With HSE06, we obtain for MgMn2V2O8 (Amm2) a calculated band gap of 3.37 eV.

With DD-r2SCANH, we obtain for Al5P2As3 (I-4m2) a calculated band gap of 2.38 eV.

With HSE12s, we obtain for LaNiRuGe2 (No. 119) a calculated band gap of 0.00 eV.

Calculations on MnCo3Ga2 (No. 164) (under 6 GPa pressure) with r2SCAN yield a calculated band gap of 0.00 eV.

With HSE06, we obtain for C13H16O2 (No. 2) a calculated band gap of 3.69 eV.

Calculations on CuAlTe2 (No. 122) with PBEsol yield a calculated band gap of 1.14 eV. In experiments on CuAlTe2 (I-42d), the band gap is 2.06 eV.

Calculations on zinc-blende GaN (No. 216) with HSE06 yield a calculated band gap of 3.05 eV. In the lab, GaN (F-43m) shows a band gap of 3.3 eV (cubic).

With r2SCAN+rVV10, we obtain for ZrB12 (No. 225) a calculated band gap of 0.00 eV. Experiment gives it a band gap of 0 eV (a metal, no gap).

Calculations on Pb4CdTe5 (I4/mmm) (-1% biaxial strain in the (001) plane) with PBEsol yield a calculated band gap of 0.21 eV.

Calculations on PtMn (No. 221) with r2SCAN (remark: not the ground state) yield a calculated band gap of 0.00 eV. In experiments on PtMn (P4/mmm), the band gap is 0 eV (metallic, no gap).

Calculations on KOCN (No. 46) with HSE06 yield a calculated band gap of 6.36 eV.

With r2SCAN, we obtain for La2ZnAl (No. 123) a calculated band gap of 0.00 eV.

With HSE06, we obtain for CoCrS2 (P-4m2) a calculated band gap of 0.00 eV.

With HSE06, we obtain for Sr2ScO3Cl (No. 129) (uniaxial strain ε = -3% along [110]) a calculated band gap of 5.41 eV.

Calculations on Cs6H2ClF3 (No. 12) with HSE06 yield a calculated band gap of 4.46 eV.

With an optimally tuned hybrid with spin-orbit coupling, we obtain for BeSiAsP (No. 9) a calculated band gap of 1.82 eV.

With HSEsol, we obtain for ordered Hf0.75Zr0.25O2 (No. 121) a calculated band gap of 6.05 eV.

With HSE06, we obtain for Ba3Si6O12N2 (No. 147) a calculated band gap of 6.35 eV. Measurements on it find an optical gap of 5.25 eV (powder, Tauc plot with exponent 1/2, diffuse reflectance).

With r2SCAN+rVV10, we obtain for C16H15N3 (No. 2) a calculated band gap of 2.37 eV.

Calculations on ordered CuGaTe1.5Se0.5 (No. 5) with HSE06 yield a calculated band gap of 1.32 eV.

With MN15-L, we obtain for Pt3Au2Cu (P-3m1) (-1% uniaxial strain along [1-100]) a calculated band gap of 0.00 eV.

With HISS+SOC, we obtain for Ta5Ru (No. 65) ([010], [100] shear strain component = +3%) a calculated band gap of 0.00 eV.

With HSE06, we obtain for ScGa3O6 (No. 146) a calculated band gap of 5.13 eV.

Calculations on Ag2ZnPtS4 (No. 14) with r2SCAN+rVV10 yield a calculated band gap of 0.64 eV.